Computed values

1. Ho4Ba3O9 [R-3c, rhombohedral]: r2SCAN, quasi-harmonic to first order mean linear thermal expansion coefficient at 300 K from r2SCAN 8.7 ppm/K, r²SCAN mean coefficient of linear thermal expansion (CLTE) between 300 and 1000 K 9.6 ppm/K, mode-averaged Grüneisen parameter at 300 K calculated with the r²SCAN functional 1.43, αV BT (300 K, r²SCAN) 3.03 MPa/K
2. GaBNP [P3m1, trigonal], +3.6% (0001) biaxial strain, out-of-plane dimension fixed: AM05 (remark: doubtful: the gap is so narrow that the bands may be inverted) hole eff. mass (directional harmonic avg.) 0.369 m_0
3. Sn2Cs2Se2S3 [C2/c, monoclinic]: HSE06 calculated band gap 1.7 eV
4. SiCH6 [R3]: r2SCAN+D4 cell volume per atom 11 Å^3/atom
5. Al: r2SCAN+rVV10 cell volume per atom 16 Å^3/atom; vs expt.: volume = 16.60 Å³/atom (diffraction)
6. ZnMgEu [Pnma, orthorhombic]: PBE density 5.21 g/cm3, E_compound − E_competing phases 12 meV/atom, cohesive energy 1.73 eV/atom, density of states at the Fermi level 0.93 per eV per atom
7. Li2UO4 [C2/m]: r2SCAN cell volume per atom 13 Å^3/atom; vs expt.: Li2UO4 (Pnma): volume = 11.73 Å³/atom (diffraction)
8. InP, under an applied pressure of 4 GPa: PBEsol electron effective mass 0.06 m_0; vs expt.: InP (zincblende, F-43m) at ambient pressure: electron mass = 0.078 m_e
9. Bi2In2Cs [I4/mmm, tetragonal]: r2SCAN+rVV10 transport spin polarisation Pt (negative for minority spin) 0.0 %, root-mean-square band velocity at EF 10.17 10⁵ m/s, minimum directional plasma frequency 0.97 eV, product of bulk resistivity and electron mean free path 43.1 10⁻¹⁶ Ω m², best-axis resistivity scaling figure of merit ρ0 × λ 29.6 10⁻¹⁶ Ω m², resistivity–mean free path product along the least favorable axis 465.3 10⁻¹⁶ Ω m²
10. zinc-blende GaN [F-43m]: PBEsol static dielectric constant κ 11; vs expt.: static permittivity = 9.4 (zincblende, 300 K)
11. NaBi3O6 [C2/m]: rev-vdW-DF2 cell volume per atom 18 Å^3/atom
12. CuBS2 [I-42d, tetragonal]: r2SCAN+rVV10 density 4.12 g/cm3, cohesive energy 4.61 eV/atom
13. chalcopyrite CdGeP2 [I-42d, tetragonal]: LDA E_form -0.1 eV/atom; vs expt.: formation enthalpy = -97.2 kJ/mol
14. ordered Rb0.5K0.5H [R-3m, rhombohedral]: r2SCAN density 2.12 g/cm3, E_compound − E_competing phases 4 meV/atom, cohesive energy 1.84 eV/atom
15. FeZn2OCl5 [Pmm2, orthorhombic]: r2SCAN+U+rVV10 density 3.32 g/cm3, E_compound − E_competing phases 15 meV/atom
16. PdNiTe [P4/nmm, tetragonal]: r2SCAN density 9.59 g/cm3, cohesive energy 3.84 eV/atom, density of states at the Fermi level 0.72 per eV per atom
17. cubic CdCsCl3, under an applied pressure of 1.5 GPa: PBE0 calculated band gap 3.6 eV; vs expt.: CdCsCl3 (P63/mmc) at ambient pressure: optical gap = 4.75 eV (optical absorption)
18. Nd2CsTe6 [I4/mmm, tetragonal]: r2SCAN+rVV10 density 6.34 g/cm3, density of states at the Fermi level 0.17 per eV per atom
19. K2SnBi2 [Ibam]: r2SCAN+rVV10 density 4.94 g/cm3, E_compound − E_competing phases 41 meV/atom, cohesive energy 2.44 eV/atom
20. ordered Rb0.75K0.25Cl [Pm-3m, cubic]: PET-OMAD-S (machine-learned potential) transverse sound velocity vt of the polycrystalline aggregate 1.806 km/s, θD from elastic constants 184.8 K; vs expt.: Rb0.75K0.25Cl (alloy, rock salt, Fm-3m): transverse speed of sound = 1.733 km/s (300 K, Hill average from single-crystal stiffnesses, resonance)
21. Fe2Hg5Ca3O10 [Cm, monoclinic]: r2SCAN+U density 7.32 g/cm3, E_compound − E_competing phases 81 meV/atom
22. ZrCrB4 [Cmmm], wavelength: 633, thickness: 10: r2SCAN minimum plasma frequency over polarization directions 2.62 eV, reflectivity at 633 nm 53 %, plasmonic quality factor −ε1/ε2 at 633 nm 0.00, L* 76, a* (+ red, − green) 2, color coordinate b* 3
23. KHSO4 [P2_1, monoclinic]: r2SCAN calculated band gap 6.4 eV
24. AgLiI2 [P4/nmm, tetragonal]: a fit to the RPA's screening (on r2SCAN's bands) screening parameter 1.20 Å⁻¹
25. NaCl-type InTe: LDA mean density of states in a window of roughly ±0.2 eV centred on EF 0.441 states/eV per atom, mean Fermi velocity ⟨vF⟩ 10.51 10⁵ m/s
26. BiAgNa2 [Cmcm, orthorhombic]: r2SCAN density 5.50 g/cm3, E_compound − E_competing phases -13 meV/atom, cohesive energy 2.19 eV/atom
27. ZnSr2O2Br2 [I4/mmm, tetragonal]: r2SCAN+rVV10 (remark: or more) effective hole mass mh* along the direction of largest mass 50 m_0
28. EuTa2O6 [P-31m]: r2SCAN density 7.96 g/cm3, cohesive energy 7.14 eV/atom
29. BiSb3O6 [P1, triclinic]: DD-RSH-CAM with spin-orbit coupling calculated minimum direct energy gap less the fundamental gap with the dielectric-dependent range-separated hybrid DD-RSH-CAM 0.10 eV
30. MgYb3 [Pm-3m, cubic]: PET-OMat thermal pressure coefficient at 300 K from a machine-learning potential 1.71 MPa/K
31. CdRb4P2 [R-3m, rhombohedral], temperature: 300: Boltzmann equation in r2SCAN+rVV10 average κ_lat (r2SCAN+vdW, 300 K) 1.11 W/(m·K)
32. TiO5S [Cmcm, orthorhombic], element: O: r2SCAN, with a core hole average O 1s binding energy (core-hole method) 529.60 eV, span of 1s XPS binding energies over all oxygen sites 1.94 eV